DFT results

WO₃ [Pnma] / r²SCAN / formation energy relative to the convex hull: 40 meV atom⁻¹ / cohesive energy Ec: 6.40 eV atom⁻¹ / theoretical density: 7.38 g cm⁻³ / E_form (SOC): -2.258 eV atom⁻¹ [experiment: WO3 (P21/c): cohesive energy = 2439.8 kJ/mol (standard enthalpy of atomisation at 298 K), formation enthalpy = -200 kcal/mol; WO3 (monoclinic, P21/c): density = 7.2 g/cm³]
PbTiO3 [C2/m] / r2SCAN+rVV10 / C46: 18.0 GPa
MgCd2ZnTe4 [I-4], Cd vacancy, site 2c at 0 0.5 0.25 / r2SCAN+rVV10 with HSE06 band edges (remark: further charges may be stable) / 0–0 transition energy for electron capture starting from charge state -1: 1.22 eV / lattice relaxation energy for electron capture by the -1 charge state: 0.36 eV / avg. phonon energy (e⁻ capture at q = -1): 16 meV / lower bound to the Huang-Rhys S factor for electron capture at a centre in charge state -1: 22.0 / classical barrier height Eb for radiationless electron capture at defect charge -1: 0.53 eV / photoluminescence peak energy for radiative recombination of a conduction-band electron with the defect in charge state -1: 0.87 eV
GaIr₅Mg₂B₂(100) surface [P4/mbm], top layer Mg, then Ir and, on the other side, top layer B, then Ir / r²SCAN / mean E_surf: 2.27 J m-2 / azimuthally averaged mean surface stress (tensile > 0): 1.8 N/m
MgAg₂F₈ [P2₁/c], at 300 K / r²SCAN / median MFP of heat-carrying phonons: 12 nm / median vg of heat-carrying phonons: 1.9 km/s / median τ of heat-carrying phonons: 6.2 ps
monoclinic HfO2 [P21/c], Ti on Hf's site next to interstitial F / HSE (remark: the host may rearrange around Ti_Hf–F_i(0); Ti_Hf–F_i can rearrange into a lower defect; the host may rearrange around F_i(0); F_i can rearrange into a lower defect) / binding energy of the complex (neutral defects, energy released on pairing): 0.23 eV
Bi2I4O13 [P212121] / rev-vdW-DF2 / lattice parameter along the a axis: 5.683 Å / b: 12.367 Å / cell parameter along the c axis: 16.932 Å [experiment: a = 5.683, b = 12.394, c = 16.849 Å (163 K, diffraction, on the paper's own axes)]
La2IrPt [Amm2] / r²SCAN / DOS at the Fermi level (SOC included): 0.52 per eV per atom / E_coh (SOC): 5.79 eV atom⁻¹
SnLi₂MgTe₄ [I4̄] / WC / softest optical mode frequency at q = 0 (negative if unstable): 36.48 cm⁻¹
CdCu₂I₂Br₂ [P2] / r2SCAN+rVV10 shifted to the HSE06 gap / RI (long-wavelength limit): 2.13 / electronic contribution to the dielectric constant: 4.52 / n at 589 nm: 2.25 / birefringence Δn at long wavelengths: 0.047 / birefringence at a wavelength of 589 nm: 0.063 / E_onset (direct absorption, α = 1/μm): 2.40 eV
film of Ir(111) on Li₂CO₃(001) (zabuyelite structure) / r2SCAN+rVV10 with HSE06 band edges / n-type SBH: 4.80 eV
In₂Ag₂Se₃S [C2], point defect Sr_Ag / HSE / (+/0) thermodynamic transition level above the valence band edge: 1.15 eV / (+/0) thermodynamic transition level below the conduction band edge: 0.01 eV